First-principles data

C9H7AgN2 (space group P21), self-trapped hole (STH); r²SCAN+rVV10; polaron self-trapping energy 0.10 eV; height of the level above the top of the valence band 0.25 eV; distortion energy E_dist 0.15 eV
FeRh4Ga3 (space group P4/mmm); DFT (r2SCAN); shear modulus G 89.8 GPa; E-modulus 237 GPa; Poisson's ratio (μ) 0.32; density 10.4 g/cc; K 216 GPa; elastic anisotropy index Aᵁ 0.14
Heusler Co2FeSi, uniaxial [001] strain of -3.6%; HSEsol; lowest zone-center optical phonon frequency (negative if imaginary) 265.5 1/cm
amorphous Si0.6Mg0.4O0.97N0.42 on GaN; DFT (r2SCAN) (remark: a learned potential made the glass); ρ (insulator) 2.635 g/cc; relative permittivity of the insulating film at optical frequencies 2.796
NbIr3 (space group P63/mmc), on the lattice of WIr3; DFT (r2SCAN); lowest zone-center optical phonon frequency (negative if imaginary) 118.6 1/cm
Li2CaSnS4 (space group I-42m); hybrid DFT (HSE06); calculated Eg (direct) 3.68 eV; calculated Eg^SOC 3.51 eV; calculated lowest direct energy gap with spin–orbit effects 3.68 eV
Sc3Co2Ge4 (space group C2/m); DFT (r2SCAN); occupation n_4p per Ge atom 3.1; Ge 4p-band center vs. EF (occupied states) -3.39 eV
Rb4RhAsCl12 (space group P4/mmm); r²SCAN+rVV10; Rh local moment 0.16 μB
TaNi5Al4 (space group P4/mmm); DFT (r2SCAN); elastic tensor component C11 237 GPa; elastic tensor component C12 165 GPa; elastic tensor component C13 159 GPa; elastic tensor component C33 249 GPa; elastic tensor component C44 133 GPa; elastic tensor component C66 114 GPa
LaAgF4 (space group P4/mmm), electrons; HSE06 with spin–orbit coupling; S (600 K, doping 1e+18 cm⁻³) -510 μV/K; S (600 K, doping 1e+19 cm⁻³) -314 μV/K; S (600 K, doping 1e+20 cm⁻³) -136 μV/K
SrCdSn2P4 (space group I-4); DFT (r2SCAN); density 4.154 g/cc; mean nearest-neighbor separation 2.579 Å; unit-cell parameter a 6.462 Å; lattice parameter c 10.75 Å; ⟨dNN⟩ (Sr site, 4-fold coordination) 2.933 Å
C7H14Cl2N4O2Zn (space group P-1); r²SCAN+rVV10 shifted to the HSE06 gap; photon energy at which the direct absorption coefficient reaches 1 μm⁻¹ 5.79 eV; calculated absorption onset relative to the band gap 0.03 eV; photon energy at which the direct absorption coefficient reaches 10 μm⁻¹ 5.83 eV; α_dir(589 nm) 0.00 per μm; η_max of an ideal 0.5 μm thick solar cell (direct transitions only) 0.0 %
BaCaSn(101) surface (space group Pnma), BaSn-terminated, with Ba beneath, from the bulk band edges; DFT (r2SCAN); E_vac − E_VBM 2.7 eV
Mg6AuIn (space group P4/mmm); DFT (r2SCAN); Bader partial charge averaged over Mg sites 1.25 e; Bader partial charge averaged over Au sites -4.42 e; Bader partial charge averaged over In sites -3.06 e
Ti4InGeC2 (space group P-6m2); DFT (r2SCAN); absorption cross section per particle volume (C_abs/V) for a small sphere immersed in water, 400 to 700 nm 14 μm²/μm³; absorption cross section per particle volume (C_abs/V) for a small sphere immersed in water, 700 to 1350 nm 5.1 μm²/μm³
Ga4SiO8 (space group C2/m); DFT (r2SCAN); atomic volume 10 A^3/atom
NaSrRhF6 (space group P312); PET-MAD-S 1.6 (machine-learned potential); C44 36.59 GPa; Poisson's ratio (Voigt–Reuss–Hill average) 0.344; vL (polycrystal) 4.579 km/s; transverse acoustic velocity vT in polycrystalline form 2.232 km/s; Debye temperature from elastic constants 302.1 K
Ba3Al2Ge3 (space group Cmcm); hybrid DFT (HSE06); calculated energy gap 0.0 eV
La3MnGaS7 (space group P63); r²SCAN and HSE06; εs 19
C20H36NiS8 (space group P-1); r²SCAN+rVV10; K0 10 GPa
ZnBeTe2 (space group P-4m2); r²SCAN+rVV10; K0 57 GPa
NiPt2Cu2 (space group C2/m); r²SCAN with spin–orbit coupling; spin magnetisation 0.21 T
A15 Ta3Au (space group Pm-3n); PET-OMAD-S (machine-learned potential); atomic volume 17 A^3/atom [observed: volume = 17.78 Å³/atom (diffraction)]
Pd8InSb2 (space group C2/m); DFT (r2SCAN); closest Pd–Sb contact distance 2.62 Å; closest Pd–In contact distance 2.77 Å
CuB31N32 (space group Imm2); r²SCAN+rVV10; density 2.46 g/cc; E_coh 6.79 eV per atom
Ta4CuB (space group P4/mcc); DFT (r2SCAN); Ta 5d PDOS at EF (states/eV/Ta atom) 0.61; Cu 3d PDOS at EF (states/eV/Cu atom) 0.22; B 2p PDOS at EF (states/eV/B atom) 0.11
InGa3N4 (space group P-43m), interstitial N; r²SCAN with HSE06 band edges (remark: further charges may be stable); (2+/3+) level's depth below the conduction band minimum 2.10 eV; (+/2+) level relative to the valence band maximum 0.71 eV; (+/2+) level's depth below the conduction band minimum 1.44 eV; (0/+) level relative to the valence band maximum 1.66 eV; (0/+) level's depth below the conduction band minimum 0.49 eV
chalcopyrite AgAlTe2, temperature: 300; Boltzmann equation in PBEsol; mean κL at 300 K (BTE, PBEsol) 2.16 W/m·K; PBEsol Boltzmann-transport lattice thermal conductivity κl along the lowest-κ direction at 300 K 2.04 W/m·K; lattice thermal conductivity anisotropy κ_max/κ_min at 300 K (PBEsol, BTE) 1.09; average phonon linewidth-to-frequency ratio at 300 K from the Boltzmann transport equation with PBEsol 2.30 %; fraction of lattice thermal conductivity due to wave-like tunneling at 300 K from the Boltzmann transport equation with PBEsol 4.00 %
V3Mo2 (space group R-3m), pressurized to 3 GPa; hybrid DFT (HSE06); lowest zone-center optical phonon frequency (negative if imaginary) 210.8 1/cm
Y3Mg2 (space group P4/mmm); DFT (r2SCAN); d(log moment)/d(log volume) 0.65; K 42.6 GPa
C10H10Br2N2Pd (space group C2/m); hybrid DFT (HSE06) (remark: doubtful); hole effective mass (harmonic mean over directions) 4.266 m0
Ca3RhCu (space group Pmmn); DFT (r2SCAN); shear modulus G 15.0 GPa; E-modulus 39.5 GPa; Poisson's ratio (μ) 0.31; density 3.78 g/cc; K 32.1 GPa; elastic anisotropy index Aᵁ 3.2